| Compound | Symmetry | Case | lab value | Method | Molar heat capacity at constant volume at 298 K (harmonic, r²SCAN) [J/(mol K)] |
|---|---|---|---|---|---|
| Zn3La2Ge6 | Cmcm | - | - | r2SCAN, harmonic, at constant volume | 263 |
| Ti2HfB6 | P6/mmm | element: Hf | - | r2SCAN+rVV10, harmonic, at constant volume | 134.1 |
| Sc9Co4Ga2Si | P4/mmm | - | - | r2SCAN, harmonic, at constant volume | 373 |
| Fe5Mn | P63mc | - | - | r2SCAN, harmonic, at constant volume | 136.8 |
| Cu6BaP2 | P4/mmm | - | - | r2SCAN, harmonic, at constant volume | 210.6 |
| NiSrN | P42/mmc | - | - | r2SCAN, harmonic, at constant volume | 61.8 |
| Al3Pt2Ir6Sc7CsTe2 | Pmmm | - | - | r2SCAN, harmonic, at constant volume | 487 |
| MoLaN3 | R3c | - | - | r2SCAN, harmonic, at constant volume | 95.5 |
| RbTe2O6 | C2/m | - | - | r2SCAN, harmonic, at constant volume | 174.6 |
| K2TeSe3 | P21/c | - | - | r2SCAN+rVV10, harmonic, at constant volume | 144.6 |
| CaC2 | P2 | - | CaC2 (I4/mmm): heat capacity 62.7 J/(mol K) (298.15 K, evaluated table of thermochemical data) | r2SCAN, harmonic, at constant volume | 52.2 |
| La2Rh2Ge | C2/c | - | - | r2SCAN, harmonic, at constant volume | 122.0 |
| ThB2O5 | C2/c | - | - | r2SCAN, harmonic, at constant volume | 124.8 |
| HfDy2S5 | Pnma | - | - | r2SCAN, harmonic, at constant volume | 182.4 |
| Ga11ZnCo4 | P2/m | - | - | r2SCAN, harmonic, at constant volume | 374 |
| VTi5C6 | C2/m | - | - | r2SCAN, harmonic, at constant volume | 204 |
| Sc3Ti2N4 | C2/m | - | - | r2SCAN, harmonic, at constant volume | 169.2 |
| ThAl12 | I4/mmm | - | - | r2SCAN, harmonic, at constant volume | 292 |
| SnGaNiCoGe | P3m1 | - | - | r2SCAN, harmonic, at constant volume | 118.5 |
| NaKB2Te2O10 | Pna21 | - | - | r2SCAN, harmonic, at constant volume | 264 |
| K3BS3 | P21/c | - | - | r2SCAN, harmonic, at constant volume | 152.6 |
| MAX-phase SnHf2N | - | - | - | r2SCAN, harmonic, at constant volume | 88.8 |
| elpasolite Cs2KInF6 | Fm-3m | - | - | r2SCAN, harmonic, at constant volume | 228 |
| W3Si4 | I4/mmm | - | - | r2SCAN, harmonic, at constant volume | 150.5 |